Simulation summary

formula & symmetry & case & method & remark & volume [A^3/atom] & experiment \\
\hline
NiCo$_3$Ta$_2$Si$_6$ & R3m & - & MACE-MPA-0 (machine-learned potential) & - & 14.1 & - \\
ordered Mg$_{0.75}$Zn$_{0.25}$O & Cmmm & (001) plane strained biaxially by -2% & SCAN+rVV10 & - & 9.0 & - \\
SnCdSbAs & I2$_1$2$_1$2$_1$ & - & r2SCAN+rVV10 & - & 31.1 & - \\
Sn$_2$Al$_3$F$_{17}$ & C2/c & - & DFT (r2SCAN) & - & 13.7 & - \\
Bi$_2$I$_4$O$_{13}$ & P2$_1$2$_1$2$_1$ & - & MS2 & - & 15.8 & volume 15.62 Å³/atom (163 K, diffraction) \\
BiAuCaSr & F$\bar{4}$3m & - & hybrid DFT (HSE06) & - & 29.7 & - \\
Mg$_{17}$YBa & R3m & - & DFT (r2SCAN) & - & 25.2 & - \\
InZn$_{13}$ & Fm$\bar{3}$c & - & DFT (r2SCAN) & - & 15.9 & - \\
Ga$_4$Zn$_2$Sr$_3$ & C2/m & - & DFT (r2SCAN) & - & 25.5 & - \\
Al$_2$NbNi & P4/mmm & - & DFT (PBEsol) & - & 14.2 & - \\
NaInBr2 & I41/amd & - & HSE06+D3 & - & 30.5 & - \\
VSrCsF$_6$ & Imma & - & r2SCAN+U & - & 17.6 & - \\
ordered TaW$_{4.5}$Mo$_{0.5}$ & P$\bar{3}$m1 & (11$\bar{2}$0) plane strained biaxially by +1.6% & PET-OMAD-S (machine-learned potential) & - & 16.2 & - \\
Fe2AsTe & P63/mmc & - & DFT (r2SCAN) & doubtful: it relaxed to a cell whose proportions differ from the given one's by over 8% & 18.4 & - \\
Ag$_2$OF & Cmme & - & DFT (r2SCAN) & - & 14.2 & - \\
TiHf$_2$S$_4$Se$_2$ & Cm & - & r2SCAN+rVV10 & - & 22.4 & - \\
HgCaRb$_2$F$_6$ & Fm$\bar{3}$m & - & DFT (r2SCAN) & - & 18.2 & - \\
Cs3PrN2 & Pbcn & no spin & DFT (r2SCAN) & - & 29.8 & - \\
Pt$_7$Pd & Fm$\bar{3}$m & non-spin-polarized & DFT (r2SCAN) & - & 15.2 & - \\
KNaTa2O6 & Fm-3m & -4.5% biaxial strain in the (001) plane & MACE-MPA-0 (machine-learned potential) & - & 12.0 & - \\
Ni$_4$NaO$_8$ & C2/m & - & DFT (r2SCAN) & - & 9.4 & - \\
AlZr3N5 & P21/m & - & DFT (r2SCAN) & - & 12.8 & - \\
Pt$_6$Ba$_2$GeSi & C2/m & - & DFT (r2SCAN) & - & 21.4 & - \\
In$_6$Pt$_3$Ca & P2$_1$/m & - & DFT (r2SCAN) & - & 21.9 & - \\